First-principles data

Calculations on Tl4Cu3F12 (space group #148) with r²SCAN yield a calculated minimum direct band gap of 0.96 eV. Calculations on Li3Al2H8(BH4) (space group C2) with r²SCAN yield a calculated minimum direct band gap of 5.97 eV. Calculations on W3Se2Br2 (space group P-1) with HSE06 yield a calculated minimum direct band gap of 2.27 eV. With HSE06, we obtain for AlSb a calculated minimum direct band gap of 2.31 eV and a calculated band gap in the presence of spin-orbit coupling of 1.54 eV. Experimentally, it has a smallest direct gap of 2.3 eV (zincblende, 295 K, critical point E0, electroreflectance) and a band gap of 1.6 eV (300 K). With r2SCAN+U, we obtain for Sr2NiTaO6 (space group R-3) a calculated minimum direct band gap of 0.93 eV. With HSE06, we obtain for VReO6 (space group #5) a calculated minimum direct band gap of 2.99 eV. Calculations on Ba2OTe (space group #140) with HSE06 yield a calculated minimum direct band gap of 1.16 eV. When Ba2OTe (P4/nmm) is measured, the optical gap is 3.0 eV (approximate value). Calculations on TlHg3O2F3 (space group #7) with r2SCAN+rVV10 yield a calculated minimum direct band gap of 2.25 eV. Calculations on CaHBO3 (space group #4) with r2SCAN+rVV10 yield a calculated minimum direct band gap of 5.34 eV. With HSE06, we obtain for tetragonal CsAuI3 (space group I4/mmm) a calculated minimum direct band gap of 1.08 eV. Experiment gives it an optical gap of 1.31 eV (distorted perovskite, optical reflectivity). Calculations on CaLaON (space group #14) with PBE yield a calculated minimum direct band gap of 1.20 eV. Calculations on CsBa2LaS4 (space group #65) with HSE06 yield a calculated minimum direct band gap of 3.10 eV. Calculations on Na2ZnSi2O6 (space group #43) with r²SCAN yield a calculated minimum direct band gap of 4.68 eV. Calculations on Ba2H2BrF (space group #156) with HSE06 yield a calculated minimum direct band gap of 4.15 eV. Calculations on TeO2 (space group #19) with HSE06 yield a calculated minimum direct band gap of 4.41 eV. Experimentally, TeO2 (alpha-TeO2 (paratellurite), P41212) has a smallest direct gap of 3.79 eV (powder, diffuse reflectance spectroscopy). Calculations on NH4In2I3 (space group #156) with rev-vdW-DF2 yield a calculated minimum direct band gap of 1.89 eV.